Q: What does r2SCAN+rVV10 give for Sr$_{2}$Sn$_{2}$Bi (#127)?
A: The volume is 33.1 Å³ per atom.

Task: estimate the PET-OMat-S (machine-learned potential) result for LiSmAu$_{2}$P$_{2}$ (#164).
Answer: volume 19.0 Å³ per atom

Task: estimate the DFT-HSE06 result for kesterite Ag$_{2}$ZnSiS$_{4}$ (ε_[110] = +1.6%, uniaxial).
Answer: volume 21.2 Å³ per atom

Q: What does DFT-r2SCAN give for Ti$_{5}$Sn$_{3}$As (#193)?
A: The volume is 18.2 Å³ per atom.

Task: estimate the DFT-r2SCAN result for PbIn$_{2}$S$_{4}$ (#62).
Answer: volume 22.6 Å³ per atom
In the lab, PbIn2S4 (Pnma) shows a volume of 22.13 Å³/atom (diffraction).

Q: What does HSE06+D3 give for TeO$_{2}$ (#113)?
A: The volume is 16.6 Å³ per atom.
Measurements on TeO2 (P41212) find a volume of 14.70 Å³/atom (diffraction).

Q: What does DFT (LDA) give for 1T-PtSe$_{2}$?
A: The volume is 19.8 Å³ per atom.
As measured, PtSe2 (P-3m1) has a volume of 20.18 Å³/atom (diffraction).

Q: What does DFT-r2SCAN give for Sc$_{2}$Ir$_{5}$Sb (#55)?
A: The volume is 15.8 Å³ per atom.

Task: estimate the r2SCAN+U result for FeAl$_{3}$O$_{6}$ (#146).
Answer: volume 8.9 Å³ per atom

Q: What does DFT-PBEsol give for Zr$_{6}$ZnSb$_{2}$ (#189)?
A: The volume is 21.3 Å³ per atom.

Q: What does r2SCAN+rVV10 give for La6FeBi2 (P-62m)?
A: The volume is 32.0 Å³ per atom.

Task: estimate the DFT-r2SCAN result for Ag$_{6}$GeO$_{4}$(SO$_{4}$) (#141).
Answer: volume 13.9 Å³ per atom
When it is measured, the volume is 14.42 Å³/atom (diffraction).

Q: What does r2SCAN+rVV10 give for NiMnSe$_{2}$ (#115)?
A: The volume is 20.8 Å³ per atom.

Q: What does SevenNet-0 (machine-learned potential) give for MnGaSi (I4/mmm) (+1% biaxial strain in the (001) plane)?
A: The volume is 13.7 Å³ per atom.

Task: estimate the DFT-r2SCAN result for TiAs$_{2}$ (#62).
Answer: volume 16.8 Å³ per atom

Task: estimate the DFT-r2SCAN result for La$_{3}$Cu$_{2}$Ge$_{3}$ (#63).
Answer: volume 23.3 Å³ per atom

Task: estimate the DFT-PBEsol result for GaAlBP$_{3}$ (#156) (pressurized to 16 GPa).
Answer: volume 15.2 Å³ per atom

Q: What does DFT-r2SCAN give for Na$_{2}$SrSeS (#164) (4:4 superlattice)?
A: The volume is 26.1 Å³ per atom.

Q: What does DFT-r2SCAN give for U$_{4}$Os$_{7}$Ge$_{6}$ (#229)?
A: The volume is 17.1 Å³ per atom.

Q: What does DFT-r2SCAN give for SrNi$_{4}$B$_{4}$ (#86)?
A: The volume is 10.8 Å³ per atom.

Q: What does DFT-r2SCAN give for Mn$_{2}$CuAu$_{9}$ (#123)?
A: The volume is 16.8 Å³ per atom.

Task: estimate the DFT-HSE06 result for BaZrN2 (P4/nmm).
Answer: volume 18.1 Å³ per atom

Task: estimate the PET-OMat-S (machine-learned potential) result for Cd$_{4}$MgSe$_{2}$Te$_{3}$ (#44).
Answer: volume 33.3 Å³ per atom

Task: estimate the DFT-r2SCAN result for Au5Ga2Ge2 (C2/m).
Answer: volume 19.7 Å³ per atom

Task: estimate the DFT-r2SCAN result for Sc$_{3}$Pt$_{3}$Zn$_{2}$ (#193).
Answer: volume 17.9 Å³ per atom

Task: estimate the DFT-r2SCAN result for half-Heusler NbIrGe (#216) (ε_[111] = +1.5%, uniaxial).
Answer: volume 18.0 Å³ per atom
As measured, unstrained NbIrGe (Pnma) has a volume of 15.52 Å³/atom (diffraction).

Task: estimate the PET-OMat-S (machine-learned potential) result for Ti$_{3}$Pt$_{4}$ (#139).
Answer: volume 16.1 Å³ per atom

Q: What does optPBE-vdW give for MnZnSe$_{2}$ (#166) (remark: not the ground state)?
A: The volume is 20.1 Å³ per atom.

Task: estimate the DFT-r2SCAN result for BaSr$_{2}$ZnO$_{4}$ (#63).
Answer: volume 16.7 Å³ per atom

Q: What does r2SCAN+U give for Cu$_{2}$NiHfO$_{6}$ (#146)?
A: The volume is 10.3 Å³ per atom.

Q: What does r2SCAN+U give for Fr$_{2}$MnF$_{5}$ (#123)?
A: The volume is 23.1 Å³ per atom.

Q: What does r2SCAN+rVV10 give for 6H-GaAs?
A: The volume is 22.5 Å³ per atom.
As measured, GaAs (F-43m) has a volume of 22.59 Å³/atom (diffraction).